Calculations on Pa8TiS17 [C2/m] with r2SCAN yield a total DOS at the Fermi energy calculated with SOC of 0.65 per eV per atom.
Calculations on a Zn monovacancy (V_{Zn}) in MgZn4Se5 [P3m1] (site 1b at 1/3 2/3 0.7, in the growth that favours it most) with r2SCAN with HSE06 band edges yield a defect formation energy with E_F halfway between the VBM and CBM of 1.11 eV.
Experiment gives LaBr2 (P63/mmc) a volume of 33.71 Å³/atom (diffraction). With rev-vdW-DF2, we obtain for LaBr2 (lanthanum dibromide) [I4/mmm] an atomic volume of 29 Å3/atom.
Calculations on TaGeSi [P3212] with r2SCAN with the coupling to phonons yield a r2SCAN Sommerfeld coefficient of 5.39 mJ/(mol K²).
Calculations on half-Heusler ThPtSn with r2SCAN yield a K/μ of 2.55, a longitudinal sound velocity v_L of 3.93 km/s, a transverse sound velocity of 1.99 km/s, an average sound velocity of 2.23 km/s, a T_D of 224 K and a κ_L,min of 0.50 W/(m·K).
With r2SCAN, we obtain for the (001) surface of Ba3CaIr2O9 [C2/c] (ending in BaO3 over Ir and, on the other side, ending in Ca over BaO3) an average surface formation energy of 1.10 J m⁻² and a mean surface stress (f_xx + f_yy)/2 (tension positive) of 0.2 N/m.
Calculations on CrIn4 [Im-3m] with PBEsol+DMFT at 600 K with a fixed double counting yield a magnetic-ion contribution to the states at the poorer edge of the DMFT gap (0 if there is no gap or a wide band sets it) of 0.00 %.
Calculations on an In-on-Hf substitution (In_{Hf}) in HfSnO4 [Pmn2_1] (1 in 4) with r2SCAN (remark: doubtful: a missing or small moment may come from starting with too little spin, or none) yield a computed maximum gap around the Fermi energy of 2.910 eV.
With r2SCAN+rVV10, we obtain for CsTc3Se4Br2 [P2_1/c] a nearest-neighbour Tc–Se distance of 2.49 Å, a nearest-neighbour Tc–Br distance of 2.56 Å and a nearest-neighbour Cs–Se distance of 3.61 Å.
With r2SCAN, we obtain for TiPdAl5 [P4/mmm] a color coordinate L* of 75, a CIELAB a* of 0.00, a CIE 1976 b* coordinate of 4 and a chroma in the CIE L*a*b* colour space of 4.
Calculations on PtInTeO6 [P4_2nm] with r2SCAN yield a plasma frequency of 2.41 eV, a Fermi-surface rms average of v_F of 4.07 ×10⁵ m/s, a ρλ of 34.9 ×10⁻¹⁶ Ω m², a smallest intraband plasma frequency of 1.01 eV, a maximum plasma frequency of 2.86 eV and a product of bulk resistivity and mean free path (ρ_0λ) along the optimal axis of 24.7 ×10⁻¹⁶ Ω m².
Calculations on Al2Se3 (aluminium selenide) [Pnma] with r2SCAN yield a m_e* of 0.75 mₑ.
With r2SCAN, we obtain for ZrPd6Cu5 [Cmmm] a Re ε_r at 633 nm wavelength of -2.2 and an imaginary part of the dielectric function at 633 nm of 26.
Calculations on chalcopyrite copper aluminum sulfide [I-42d] (at 8 GPa) with PBEsol yield a lowest zone-center optical phonon frequency (negative if imaginary) of 64.44 cm^-1, an average lattice thermal conductivity at 300 K of 7.246 W/(m·K), a lattice thermal conductivity perpendicular to the c axis at 300 K of 7.328 W/(m·K), a κ_ph ∥ c at 300 K of 7.081 W/(m·K) and a Tr(κ_L)/3 at 300 K with zero isotopic mass variance of 7.297 W/(m·K).
Calculations on a Rb monovacancy (V_{Rb}) in RbAgSe4 [P2_12_12_1] with r2SCAN+rVV10 with HSE06 band edges (remark: further charges may be stable) yield a no. of unpaired electrons for defect charge 0 of 1 and a no. of unpaired electrons for defect charge -1 of 0.00.
With r2SCAN, we obtain for Rb2HgGeO4 [I-4] a Bader partial charge averaged over Rb sites of 0.85 e, a Bader partial charge averaged over Hg sites of 0.97 e, a Bader partial charge averaged over Ge sites of 2.38 e and a Bader partial charge averaged over O sites of -1.27 e.